Task: estimate the r²SCAN+rVV10 result for Rb2OsBr4F2 (space group C2/m).
Answer: net spin moment 0.00 μB/atom

Q: What does r²SCAN give for Rb2AuGaH6 (space group Cm, #8)?
A: The mean net atomic charge of Rb from Bader analysis is 0.85 e, the mean net atomic charge of Au from Bader analysis is -0.22 e, the mean net atomic charge of Ga from Bader analysis is 1.03 e and the mean net atomic charge of H from Bader analysis is -0.42 e.

When YbVO4 (I41/amd) is measured, the optical gap is 3.79 eV (at an unstated temperature, by optical absorption, on a single crystal).
Q: What does HSE give for YbVO4 (space group I41/amd) (remark: 4f levels left out)?
A: The calculated energy band gap is 4.54 eV.

When unstrained CdP2 (P43212) is measured, the refractive index is 3.281 (single crystal, at 632.8 nm, along c, 293 K). When unstrained CdP2 (tetragonal) is measured, the electronic permittivity is 7.7 (single crystal, along c, 300 K, infrared reflectivity oscillator fit).
Q: What does GGA-PBEsol give for orthorhombic cadmium diphosphide (-1.5% uniaxial strain along [010], other dimensions held)?
A: The minimum optical phonon frequency ω_min at the Γ point (imaginary modes negative) is 56.15 cm^-1, the one-third of the trace of the high-frequency dielectric tensor is 10.05 and the isotropically averaged refractive index n(λ → ∞) is 3.171.